DFT results

| Formula | Symmetry | System | Theory | Remark | Result | lab value |
|---|---|---|---|---|---|---|
| cubic antiperovskite K$_3$OI | - | V$_\text{K}$ | r²SCAN+rVV10 with HSE06 band edges | further charges may be stable | zero-phonon line energy E$_{ZPL}$ for capture of an electron by the defect with charge 0 1.35 eV; structural relaxation energy after a defect of charge 0 captures an electron 0.56 eV; avg. phonon energy (e⁻ capture at q = 0) 29 meV; lower bound on the Huang–Rhys factor S for electron capture in charge state 0 19.5; classical barrier for electron capture by multiphonon emission at a center of charge 0 0.28 eV; emission peak energy for radiative electron capture in charge state 0 0.79 eV | - |
| CoNi$_{14}$Ga | Amm2 | - | DFT-r2SCAN | - | gallium 4p occupation number per atom 2.8; gallium 4p band centre (filled states only, Fermi level at zero) -4.61 eV | - |
| YPO$_4$·2H$_2$O | C2/c | - | r²SCAN+rVV10 | - | modulus of elasticity in shear 31.2 GPa; Young's modulus 83.0 GPa; lateral contraction ratio ν 0.33; density 3.21 g cm⁻³; bulk modulus B 77.3 GPa; universal anisotropy index A^U 1.6 | density 3.17 g/cm³ (weinschenkite, single crystal) |
| La2Sc3P4As | Imm2 | +2.4% biaxial strain in the (010) plane | CHGNet 0.3.0 (machine-learned potential) | - | elastic strain energy 11.14 meV per atom; mean biaxial stress (tension positive) 3.043 GPa | - |
| 2H-VSe$_2$ | - | - | r²SCAN+rVV10 | - | net spin moment 0.33 μ_B/atom | - |
| Ac$_2$SiO$_5$ | P2$_1$/c | - | DFT-r2SCAN | - | density 7.28 g cm⁻³; energy relative to competing phases -53 meV per atom; E$_{coh}$ per atom 6.83 eV/atom | - |
| AgCu$_2$F$_6$ | C2/m | - | DFT-r2SCAN | - | d$_{NN}$(Cu–F) 1.91 Å; d$_{NN}$(Ag–F) 2.26 Å | - |
| FeCo2Ga4 | I4/mmm | - | DFT-PBEsol | - | average volume per atom 13.0 Å3/atom | - |
| MgTiAu$_6$ | C2/m | - | DFT-r2SCAN | - | Au–Au nearest-neighbor distance 2.85 Å; d$_{NN}$(Ti–Au) 2.86 Å; d$_{NN}$(Mg–Au) 2.89 Å | - |
| cadmium diarsenide (100) (I4$_1$22)/Sr$_4$P$_2$O (101) (I4/mmm) interface | - | - | r²SCAN+rVV10 with HSE06 band edges | - | VBO (film − the substrate) -0.0346 eV; CBO (film − the substrate) -1.03 eV | - |
| C49 ZrSi$_2$ | - | external pressure of 3 GPa | DFT-r2SCAN | - | wavenumber of the lowest-lying optical phonon at the Brillouin zone centre (negative if imaginary) 162.6 cm^-1 | - |
| BaAl4S7 | Pmn21 | interstitial S | r²SCAN with HSE06 band edges | - | (2+/+) CTL above the VBM 0.64 eV; (2+/+) CTL below the CBM 3.51 eV; (+/0) CTL above the VBM 0.87 eV; donor ionization energy (+/0) 3.29 eV; (0/2−) CTL above the VBM 2.74 eV; (0/2−) CTL below the CBM 1.41 eV | - |
| La$_4$Zr$_4$BiPb$_3$ | I4mm | - | DFT-PBEsol | - | average volume per atom 28.6 Å3/atom | - |
| MnTeO$_4$ | I4$_1$md | - | r²SCAN+U | - | modulus of elasticity in shear 64 GPa; Young's modulus 170 GPa | - |
| Nb$_2$VSn | P4$_2$/mmc | - | DFT-r2SCAN | - | net spin moment 0.00 μ_B/atom | - |
| LaRh$_2$P$_2$ | P4/nmm | - | HISS | - | electronic DOS in a window of about ±0.2 eV centered on the Fermi energy 0.286 states/eV per atom | - |
| double perovskite Ca$_2$FeOsO$_6$ | - | - | r²SCAN+U | without LO-TO splitting | ω$_{max}$(Γ) 754 cm^-1 | - |
| MgNb2Ru5B2 | P4/mbm | - | DFT-r2SCAN | - | zz component of the Mg electric-field-gradient tensor in its principal axis system -0.37 ×10²¹ V/m²; magnesium electric field gradient (EFG) asymmetry parameter 0.00; unsigned quadrupole coupling constant (QCC) of Mg 1.80 MHz; highest nuclear quadrupole resonance frequency of magnesium 0.541 MHz; zz component of the Nb electric-field-gradient tensor in its principal axis system -1.62 ×10²¹ V/m²; niobium electric field gradient (EFG) asymmetry parameter 0.35 | - |
| TlCdCl$_3$ | Pnma | - | r²SCAN+rVV10 | - | average volume per atom 25.7 Å3/atom | volume 26.44 Å³/atom (diffraction) |
| La8CoNiRu2 | P2/m | - | DFT-r2SCAN | - | orbital-resolved DOS at E$_F$ for La 5d (eV⁻¹ per La atom) 0.73; orbital-resolved DOS at E$_F$ for La 4f (eV⁻¹ per La atom) 0.066; orbital-resolved DOS at E$_F$ for Co 3d (eV⁻¹ per Co atom) 0.30; orbital-resolved DOS at E$_F$ for Ni 3d (eV⁻¹ per Ni atom) 0.18; orbital-resolved DOS at E$_F$ for Ru 4d (eV⁻¹ per Ru atom) 0.15 | - |
| Cu$_2$Al | P$\bar{3}$m1 | - | DFT-r2SCAN | - | reflectance at a wavelength of 450 nm 55 %; reflectance at a wavelength of 550 nm 50 %; reflectance at a wavelength of 633 nm 39 %; reflectance at a wavelength of 650 nm 43 % | - |
| W$_3$SbSe$_5$ | Cm | - | r²SCAN+rVV10 | - | ΔE$_f$ -0.38 eV/atom | - |
| Rb2PO3F | Pnma | - | DFT-r2SCAN | - | energy above hull (E$_{hull}$) 0.0 meV per atom; E$_{coh}$ per atom 4.64 eV/atom; density 3.52 g cm⁻³ | - |
| SrCu$_6$Si$_2$ | P4/mmm | - | DFT-r2SCAN | - | L* 80; CIELAB a* (+ red, − green) 1; CIELAB b* 4; CIELAB chroma C* 5 | - |
| CuZn$_2$GaTe$_4$ | I$\bar{4}$2m | - | r²SCAN + spin-orbit coupling | The undoped crystal's own electrons and holes change the coefficient by 10 μV/K or more up to 10¹⁸ per cm³ at 900 K, and the second set's often at heavier doping and lower temperature too. Those values hang on the gap, and on giving electrons and holes the same relaxation time. r2SCAN usually makes a gap too narrow. HSE06 gives these bands a gap of 1.54 eV | S$_{undoped}$(600 K) with DOS scattering -460 μV K⁻¹; S$_{undoped}$(900 K) with DOS scattering -265 μV K⁻¹ | - |
| TlCeNiSe$_3$ | P2$_1$/m | - | r²SCAN+rVV10 | - | d$_{NN}$(Ni–Se) 2.38 Å; d$_{NN}$(Ce–Se) 2.89 Å; d$_{NN}$(Tl–Se) 3.27 Å | - |
| ZrCuGa | Imm2 | - | DFT-r2SCAN | - | worst-axis ρ$_{0λ}$ 23.2 ×10⁻¹⁶ Ω m² | - |
| Ti$_5$Si | P$\bar{6}$2m | - | DFT-r2SCAN | - | modulus of elasticity in shear 58.1 GPa; Young's modulus 152 GPa; lateral contraction ratio ν 0.31; density 4.58 g cm⁻³; bulk modulus B 130 GPa; universal anisotropy index A^U 0.48 | - |
| AgAu$_2$F$_{12}$ | P$\bar{1}$ | - | r²SCAN+rVV10 shifted to the HSE06 gap | - | index of refraction at 44° to the a-axis for a wavelength of 589 nm 1.98; refractive index at 53° from [001] at a wavelength of 589 nm 2.09; refractive index n at 41° from [010] (λ = 589 nm) 2.14 | - |
| Zr12PtIn3 | P4/mmm | - | DFT-r2SCAN | - | L* 81; CIELAB a* (+ red, − green) 0.00; CIELAB b* 5; CIELAB chroma C* 5 | - |
| AgZnAsO$_4$ | I$\bar{4}$ | +0.75% equibiaxial strain in (001) | DFT-PBEsol | - | average volume per atom 14.5 Å3/atom | - |
| CoF$_3$ | C2/c | - | DFT-HSE06 | - | max abs(m) in Co atomic spheres 3.18 μ_B | CoF3 (R-3c): ordered moment 4.4 μB (for Co, 4.2 K) |